Mn$_{3}$Ga$_{2}$O$_{8}$ (C2/m) / r²SCAN+U / G: 64.6 GPa / tensile modulus: 165 GPa / Poisson coefficient: 0.28 / volumetric mass density: 5.08 g/cm³ / incompressibility K: 114 GPa / A^U: 1.5
Sc$_{6}$PdTe$_{2}$ (P-62m) / DFT-r2SCAN / G: 35.8 GPa / tensile modulus: 93.1 GPa / Poisson coefficient: 0.30 / volumetric mass density: 5.24 g/cm³ / incompressibility K: 77.4 GPa / A^U: 0.79
Y$_{2}$ScRu$_{2}$ (Immm) / DFT-r2SCAN / G: 31.0 GPa / tensile modulus: 83.9 GPa / Poisson coefficient: 0.35 / volumetric mass density: 6.57 g/cm³ / incompressibility K: 93.5 GPa / A^U: 0.50
Ni2Pt4AgAu3 (C2/m) / r²SCAN+rVV10 / G: 56 GPa / tensile modulus: 153 GPa
TiB (Pnma) / DFT-r2SCAN / G: 202 GPa / tensile modulus: 462 GPa; vs expt.: Young's modulus 371 GPa
ZnIn$_{4}$As$_{4}$Te (I-4) / DFT-r2SCAN / G: 27 GPa / tensile modulus: 70 GPa
Ca6HfS8 (Fm-3m) / DFT-r2SCAN / G: 37.8 GPa / tensile modulus: 92.3 GPa / Poisson coefficient: 0.22 / volumetric mass density: 3.11 g/cm³ / incompressibility K: 55.1 GPa / A^U: 0.18
CrP$_{2}$Se$_{6}$ (R3) / DFT-r2SCAN / G: 9 GPa / tensile modulus: 23 GPa
Ca4Ni3Ga (Pmm2) / DFT-r2SCAN / G: 21.1 GPa / tensile modulus: 54.6 GPa / Poisson coefficient: 0.29 / volumetric mass density: 3.66 g/cm³ / incompressibility K: 43.9 GPa / A^U: 0.42
Ta$_{5}$Sb$_{4}$ (I4/m) / DFT-r2SCAN / G: 58.0 GPa / tensile modulus: 148 GPa / Poisson coefficient: 0.28 / volumetric mass density: 12.2 g/cm³ / incompressibility K: 111 GPa / A^U: 1.8
TiIr$_{4}$Zn$_{3}$ (I4/mmm) / DFT-r2SCAN / G: 107 GPa / tensile modulus: 279 GPa / Poisson coefficient: 0.31 / volumetric mass density: 15.3 g/cm³ / incompressibility K: 241 GPa / A^U: 0.38
LuPtGe (Pnma) / DFT-r2SCAN / G: 59 GPa / tensile modulus: 156 GPa
Ni$_{2}$PtSi$_{4}$ (R-3m) / DFT-r2SCAN / G: 74.0 GPa / tensile modulus: 195 GPa / Poisson coefficient: 0.32 / volumetric mass density: 7.43 g/cm³ / incompressibility K: 180 GPa / A^U: 1.2
V3Al (Fm-3m) / DFT-r2SCAN / G: 80.2 GPa / tensile modulus: 204 GPa / Poisson coefficient: 0.27 / volumetric mass density: 5.25 g/cm³ / incompressibility K: 148 GPa / A^U: 0.54
BaMg2Ag4Zn (R-3m) / DFT-r2SCAN / G: 11.6 GPa / tensile modulus: 32.2 GPa / Poisson coefficient: 0.39 / volumetric mass density: 6.25 g/cm³ / incompressibility K: 47.0 GPa / A^U: 8.1
Er$_{3}$BiMgSe$_{3}$ (Pm-3m) / r²SCAN+rVV10 / G: 37 GPa / tensile modulus: 94 GPa
NbRu$_{3}$C (Pm-3m) / DFT-r2SCAN / G: 158 GPa / tensile modulus: 403 GPa
Cs2MgAu9 (Pmm2) / DFT-PBEsol / G: 18 GPa / tensile modulus: 50 GPa
BiMnSe$_{2}$ (R-3m) / r²SCAN+rVV10 / G: 15.1 GPa / tensile modulus: 41.8 GPa / Poisson coefficient: 0.39 / volumetric mass density: 7.06 g/cm³ / incompressibility K: 57.9 GPa / A^U: 9.9
BaMnO$_{2}$ (P3$_{1}$21) / r²SCAN+U / G: 32 GPa / tensile modulus: 85 GPa
Y3Ga2 (I4/mcm) / DFT-r2SCAN / G: 43.6 GPa / tensile modulus: 107 GPa / Poisson coefficient: 0.22 / volumetric mass density: 5.35 g/cm³ / incompressibility K: 64.2 GPa / A^U: 0.06
MgPd5Sb (P4/mmm) / DFT-r2SCAN / G: 51.5 GPa / tensile modulus: 138 GPa / Poisson coefficient: 0.34 / volumetric mass density: 9.55 g/cm³ / incompressibility K: 140 GPa / A^U: 0.87
Ca$_{2}$MgPt$_{3}$ (R-3m) / DFT-r2SCAN / G: 45.3 GPa / tensile modulus: 119 GPa / Poisson coefficient: 0.32 / volumetric mass density: 9.99 g/cm³ / incompressibility K: 108 GPa / A^U: 0.68
C$_{12}$H$_{18}$NiO$_{4}$ (P-1) / r²SCAN+rVV10 / G: 6.8 GPa / tensile modulus: 17.4 GPa / Poisson coefficient: 0.28 / volumetric mass density: 1.62 g/cm³ / incompressibility K: 11.6 GPa / A^U: 8.7
scheelite LiYF$_{4}$ / r²SCAN+rVV10 / G: 33 GPa / tensile modulus: 89 GPa; vs expt.: shear modulus 32 GPa, Young's modulus 75 GPa (tetragonal, single crystal, 300 K)
Zn9Ga4Te11 (Pm) / r²SCAN+rVV10 / G: 25 GPa / tensile modulus: 65 GPa
SnGeTe2 (R3m) / r²SCAN+rVV10 / G: 15.4 GPa / tensile modulus: 38.8 GPa / Poisson coefficient: 0.26 / volumetric mass density: 5.94 g/cm³ / incompressibility K: 24.5 GPa / A^U: 0.89
SmRh$_{3}$C (Pm-3m) / DFT-r2SCAN / G: 75.5 GPa / tensile modulus: 202 GPa / Poisson coefficient: 0.34 / volumetric mass density: 10.7 g/cm³ / incompressibility K: 208 GPa / A^U: 0.00
Ag$_{4}$SnSe$_{5}$ (I4/m) / DFT-r2SCAN / G: 23.6 GPa / tensile modulus: 62.8 GPa / Poisson coefficient: 0.33 / volumetric mass density: 7.21 g/cm³ / incompressibility K: 61.7 GPa / A^U: 0.61
kyanite (Al2SiO5) (P-1) / DFT-r2SCAN / G: 134 GPa / tensile modulus: 327 GPa / Poisson coefficient: 0.22 / volumetric mass density: 3.67 g/cm³ / incompressibility K: 191 GPa / A^U: 0.32; vs expt.: shear modulus 96.6 GPa (kyanite, 298 K), Poisson's ratio 0.241 (polycrystal, 97.6% dense, ultrasonic Vp/Vs at 0.2 GPa), density 3.59 g/cm³ (kyanite, given as specific gravity), bulk modulus 183 GPa (kyanite, isothermal; pressure derivative assumed between 2 and 6, synchrotron powder X-ray diffraction); Al2SiO5 (sillimanite, Pnma): Young's modulus 235.9 GPa
ordered Ba$_{0.5}$Sr$_{0.5}$TaO$_{3}$ (Fm-3m) / DFT-r2SCAN / G: 96 GPa / tensile modulus: 248 GPa
Ba2Pd3ZnGe4 (P-4m2) / DFT-r2SCAN / G: 31.3 GPa / tensile modulus: 83.0 GPa / Poisson coefficient: 0.32 / volumetric mass density: 7.45 g/cm³ / incompressibility K: 78.2 GPa / A^U: 0.55